PET-OMAD-S (machine-learned potential) run on MgGeO3 ilmenite, at 12 GPa finished: wavenumber of the lowest-lying optical phonon at the Brillouin zone centre (negative if imaginary) = 207.2 1/cm, coefficient of linear expansion at 300 K averaged over the three principal axes = 5.822 ppm/K, macroscopic Grüneisen parameter at 300 K = 1.273, Cp at 300 K = 86.30 J/(mol K), entropy at 298.15 K = 65.55 J/(mol K); vs measured: MgGeO3 (R-3) at ambient pressure: linear thermal expansion coefficient 7.77 10⁻⁶/K (333 K, X-ray powder diffraction); MgGeO3 (phase not stated) at ambient pressure: standard entropy 70.5 J/(mol K) (298 K)
GGA-PBEsol run on Cd1 Se2 Zn1 (P3m1) finished: wavenumber of the lowest-lying optical phonon at the Brillouin zone centre (negative if imaginary) = 38.00 1/cm, coefficient of linear expansion at 300 K averaged over the three principal axes = 5.606 ppm/K, basal-plane linear expansion coefficient α⊥ at 300 K = 6.431 ppm/K, linear thermal expansion coefficient parallel to the c axis at 300 K = 3.957 ppm/K, macroscopic Grüneisen parameter at 300 K = 0.600, Cp at 300 K = 95.88 J/(mol K)
PET-OMAD-S (machine-learned potential) run on OsO2 (P42/mnm) finished: wavenumber of the lowest-lying optical phonon at the Brillouin zone centre (negative if imaginary) = 155.2 1/cm, coefficient of linear expansion at 300 K averaged over the three principal axes = 2.361 ppm/K, macroscopic Grüneisen parameter at 300 K = 0.700, Cp at 300 K = 54.24 J/(mol K), entropy at 298.15 K = 52.68 J/(mol K); vs measured: linear thermal expansion coefficient 0 10⁻⁶/K (rutile, along c, 298 K), heat capacity 57.09 J/(mol K) (tetragonal, 298 K), standard entropy 12.4 cal/(mol K) (298 K)
GGA-PBEsol run on CdZnSSe (P3m1) finished: wavenumber of the lowest-lying optical phonon at the Brillouin zone centre (negative if imaginary) = 44.75 1/cm, coefficient of linear expansion at 300 K averaged over the three principal axes = 5.209 ppm/K, basal-plane linear expansion coefficient α⊥ at 300 K = 6.926 ppm/K, linear thermal expansion coefficient parallel to the c axis at 300 K = 1.774 ppm/K, macroscopic Grüneisen parameter at 300 K = 0.560, Cp at 300 K = 94.20 J/(mol K)
GGA-PBEsol run on zircon-type LuPO4 (I41/amd) finished: wavenumber of the lowest-lying optical phonon at the Brillouin zone centre (negative if imaginary) = 112.5 1/cm, coefficient of linear expansion at 300 K averaged over the three principal axes = 4.527 ppm/K, basal-plane linear expansion coefficient α⊥ at 300 K = 4.162 ppm/K, linear thermal expansion coefficient parallel to the c axis at 300 K = 5.257 ppm/K, macroscopic Grüneisen parameter at 300 K = 0.859, Cp at 300 K = 100.98 J/(mol K); vs measured: linear thermal expansion coefficient 6.44 10⁻⁶/K (zircon, 298 to 1273 K, average over axes, high-temperature XRD), linear thermal expansion coefficient 6 10⁻⁶/K (in the basal plane, 298 to 1273 K, high-temperature powder XRD), linear thermal expansion coefficient 7.2 10⁻⁶/K (along c, 298 to 1273 K, high-temperature powder XRD), heat capacity 99.72 J/(mol K) (298.15 K, fit to adiabatic and drop calorimetry)
LDA run on cubic CaF2 finished: wavenumber of the lowest-lying optical phonon at the Brillouin zone centre (negative if imaginary) = 279.1 1/cm, coefficient of linear expansion at 300 K averaged over the three principal axes = 15.84 ppm/K, macroscopic Grüneisen parameter at 300 K = 1.707, Cp at 300 K = 66.12 J/(mol K), entropy at 298.15 K = 64.89 J/(mol K); vs measured: linear thermal expansion coefficient 19.5 10⁻⁶/K (293 K), Grüneisen parameter 1.83 (298 K), heat capacity 67.03 J/(mol K) (fluorite, 298 K), standard entropy 68.5 J/(mol K) (298 K)
GGA-PBEsol run on Sr2NI (R-3m) finished: wavenumber of the lowest-lying optical phonon at the Brillouin zone centre (negative if imaginary) = 66.10 1/cm, coefficient of linear expansion at 300 K averaged over the three principal axes = 16.91 ppm/K, basal-plane linear expansion coefficient α⊥ at 300 K = 16.98 ppm/K, linear thermal expansion coefficient parallel to the c axis at 300 K = 16.77 ppm/K, macroscopic Grüneisen parameter at 300 K = 1.585, Cp at 300 K = 96.28 J/(mol K)
GGA-PBEsol run on anti-CdCl2-type Cs2O, at 3 GPa finished: wavenumber of the lowest-lying optical phonon at the Brillouin zone centre (negative if imaginary) = 62.94 1/cm, coefficient of linear expansion at 300 K averaged over the three principal axes = 19.05 ppm/K, basal-plane linear expansion coefficient α⊥ at 300 K = 41.77 ppm/K, linear thermal expansion coefficient parallel to the c axis at 300 K = -26.39 ppm/K, macroscopic Grüneisen parameter at 300 K = 1.230, Cp at 300 K = 73.23 J/(mol K); vs measured: Cs2O (R-3m) at ambient pressure: heat capacity 76 J/(mol K) (298 K)
GGA-PBEsol run on SiGe (P3m1) finished: wavenumber of the lowest-lying optical phonon at the Brillouin zone centre (negative if imaginary) = 69.42 1/cm, coefficient of linear expansion at 300 K averaged over the three principal axes = 4.004 ppm/K, basal-plane linear expansion coefficient α⊥ at 300 K = 3.877 ppm/K, linear thermal expansion coefficient parallel to the c axis at 300 K = 4.257 ppm/K, macroscopic Grüneisen parameter at 300 K = 0.578, Cp at 300 K = 43.18 J/(mol K)
GGA-PBEsol run on AgCuAl2 (P2/m) finished: wavenumber of the lowest-lying optical phonon at the Brillouin zone centre (negative if imaginary) = 103.7 1/cm, coefficient of linear expansion at 300 K averaged over the three principal axes = 18.15 ppm/K, macroscopic Grüneisen parameter at 300 K = 2.280, Cp at 300 K = 97.60 J/(mol K), entropy at 298.15 K = 132.60 J/(mol K)
PET-OMAD-S (machine-learned potential) run on A15 V3Sn finished: wavenumber of the lowest-lying optical phonon at the Brillouin zone centre (negative if imaginary) = 90.96 1/cm, coefficient of linear expansion at 300 K averaged over the three principal axes = 10.11 ppm/K, macroscopic Grüneisen parameter at 300 K = 1.900, Cp at 300 K = 94.16 J/(mol K), entropy at 298.15 K = 117.88 J/(mol K); vs measured: standard entropy 124.7 J/(mol K) (cubic, 298 K)
GGA-PBEsol run on In1 N3 Sc2 (I4/mmm) finished: wavenumber of the lowest-lying optical phonon at the Brillouin zone centre (negative if imaginary) = 133.7 1/cm, coefficient of linear expansion at 300 K averaged over the three principal axes = 8.743 ppm/K, basal-plane linear expansion coefficient α⊥ at 300 K = 9.091 ppm/K, linear thermal expansion coefficient parallel to the c axis at 300 K = 8.046 ppm/K, macroscopic Grüneisen parameter at 300 K = 1.861, Cp at 300 K = 120.42 J/(mol K)
GGA-PBEsol run on Li1 O3 Ta1 (P6322) finished: wavenumber of the lowest-lying optical phonon at the Brillouin zone centre (negative if imaginary) = 98.94 1/cm, coefficient of linear expansion at 300 K averaged over the three principal axes = 8.714 ppm/K, basal-plane linear expansion coefficient α⊥ at 300 K = 9.233 ppm/K, linear thermal expansion coefficient parallel to the c axis at 300 K = 7.674 ppm/K, macroscopic Grüneisen parameter at 300 K = 1.587, Cp at 300 K = 93.95 J/(mol K); vs measured: Li1 O3 Ta1 (R3c): linear thermal expansion coefficient 4.2 10⁻⁶/K (along c, 300 K), linear thermal expansion coefficient 16.1 10⁻⁶/K (single crystal, in the basal plane, 298 K), linear thermal expansion coefficient 4.1 10⁻⁶/K (single crystal, along c), heat capacity 100 J/(mol K) (298 K, light-pulse heating)
PET-OMAD-S (machine-learned potential) run on Co2 Si2 Zr1 (I4/mmm), at 15 GPa finished: wavenumber of the lowest-lying optical phonon at the Brillouin zone centre (negative if imaginary) = 200.1 1/cm, coefficient of linear expansion at 300 K averaged over the three principal axes = 5.887 ppm/K, macroscopic Grüneisen parameter at 300 K = 1.588, Cp at 300 K = 103.00 J/(mol K), entropy at 298.15 K = 101.70 J/(mol K)
PET-OMAD-S (machine-learned potential) run on layered LiCoO2 (R-3m), at 15 GPa finished: wavenumber of the lowest-lying optical phonon at the Brillouin zone centre (negative if imaginary) = 334.1 1/cm, coefficient of linear expansion at 300 K averaged over the three principal axes = 8.846 ppm/K, macroscopic Grüneisen parameter at 300 K = 1.387, Cp at 300 K = 68.12 J/(mol K), entropy at 298.15 K = 45.52 J/(mol K); vs measured: LiCoO2 (R-3m) at ambient pressure: linear thermal expansion coefficient 13 10⁻⁶/K (polycrystal, 95% dense, 323 to 673 K, dilatometry), heat capacity 71.56 J/(mol K) (298.15 K, adiabatic calorimetry), standard entropy 52.44 J/(mol K) (298.15 K, adiabatic calorimetry)
PET-OMAD-S (machine-learned potential) run on Cd1 O4 S1 (I-4) finished: wavenumber of the lowest-lying optical phonon at the Brillouin zone centre (negative if imaginary) = 74.36 1/cm, coefficient of linear expansion at 300 K averaged over the three principal axes = -9.516 ppm/K, macroscopic Grüneisen parameter at 300 K = -0.279, Cp at 300 K = 101.58 J/(mol K), entropy at 298.15 K = 143.46 J/(mol K); vs measured: Cd1 O4 S1 (orthorhombic, Pmn21): heat capacity 99.6 J/(mol K), standard entropy 123 J/(mol K) (298 K)
PET-OMAD-S (machine-learned potential) run on Al1 As2 B1 (P-4m2) finished: wavenumber of the lowest-lying optical phonon at the Brillouin zone centre (negative if imaginary) = 111.2 1/cm, coefficient of linear expansion at 300 K averaged over the three principal axes = 4.023 ppm/K, basal-plane linear expansion coefficient α⊥ at 300 K = 1.421 ppm/K, linear thermal expansion coefficient parallel to the c axis at 300 K = 9.227 ppm/K, macroscopic Grüneisen parameter at 300 K = 0.577, Cp at 300 K = 82.32 J/(mol K)
PET-OMAD-S (machine-learned potential) run on AlBP2 (R3m) finished: wavenumber of the lowest-lying optical phonon at the Brillouin zone centre (negative if imaginary) = 132.2 1/cm, coefficient of linear expansion at 300 K averaged over the three principal axes = 3.692 ppm/K, basal-plane linear expansion coefficient α⊥ at 300 K = 5.973 ppm/K, linear thermal expansion coefficient parallel to the c axis at 300 K = -0.870 ppm/K, macroscopic Grüneisen parameter at 300 K = 0.577, Cp at 300 K = 74.92 J/(mol K)
PET-OMAD-S (machine-learned potential) run on PdAl (P213) finished: wavenumber of the lowest-lying optical phonon at the Brillouin zone centre (negative if imaginary) = 127.0 1/cm, coefficient of linear expansion at 300 K averaged over the three principal axes = 12.05 ppm/K, macroscopic Grüneisen parameter at 300 K = 2.049, Cp at 300 K = 46.62 J/(mol K), entropy at 298.15 K = 57.70 J/(mol K)
GGA-PBEsol run on NiAs-type NiBi finished: wavenumber of the lowest-lying optical phonon at the Brillouin zone centre (negative if imaginary) = 96.64 1/cm, coefficient of linear expansion at 300 K averaged over the three principal axes = 13.55 ppm/K, macroscopic Grüneisen parameter at 300 K = 1.984, Cp at 300 K = 50.40 J/(mol K), entropy at 298.15 K = 82.84 J/(mol K); vs measured: standard entropy 88.3 J/(mol K) (hexagonal, 298 K)
GGA-PBEsol run on D022 TiAl3 finished: wavenumber of the lowest-lying optical phonon at the Brillouin zone centre (negative if imaginary) = 202.7 1/cm, coefficient of linear expansion at 300 K averaged over the three principal axes = 10.51 ppm/K, basal-plane linear expansion coefficient α⊥ at 300 K = 10.01 ppm/K, linear thermal expansion coefficient parallel to the c axis at 300 K = 11.49 ppm/K, macroscopic Grüneisen parameter at 300 K = 1.487, Cp at 300 K = 89.88 J/(mol K); vs measured: linear thermal expansion coefficient 10.65 10⁻⁶/K (293 to 1143 K), linear thermal expansion coefficient 13.5 10⁻⁶/K, heat capacity 98.38 J/(mol K) (298 K)
GGA-PBEsol run on BAl3As4 (R3m) finished: wavenumber of the lowest-lying optical phonon at the Brillouin zone centre (negative if imaginary) = 55.17 1/cm, coefficient of linear expansion at 300 K averaged over the three principal axes = 4.952 ppm/K, basal-plane linear expansion coefficient α⊥ at 300 K = 6.347 ppm/K, linear thermal expansion coefficient parallel to the c axis at 300 K = 2.161 ppm/K, macroscopic Grüneisen parameter at 300 K = 0.677, Cp at 300 K = 172.00 J/(mol K)
GGA-PBEsol run on Ni3InN (Pm-3m) finished: wavenumber of the lowest-lying optical phonon at the Brillouin zone centre (negative if imaginary) = 120.3 1/cm, coefficient of linear expansion at 300 K averaged over the three principal axes = 10.99 ppm/K, macroscopic Grüneisen parameter at 300 K = 2.110, Cp at 300 K = 112.75 J/(mol K), entropy at 298.15 K = 145.35 J/(mol K)
PET-OMAD-S (machine-learned potential) run on beta-BaZn2P2 finished: wavenumber of the lowest-lying optical phonon at the Brillouin zone centre (negative if imaginary) = 77.51 1/cm, coefficient of linear expansion at 300 K averaged over the three principal axes = 17.84 ppm/K, macroscopic Grüneisen parameter at 300 K = 1.645, Cp at 300 K = 120.20 J/(mol K), entropy at 298.15 K = 176.20 J/(mol K)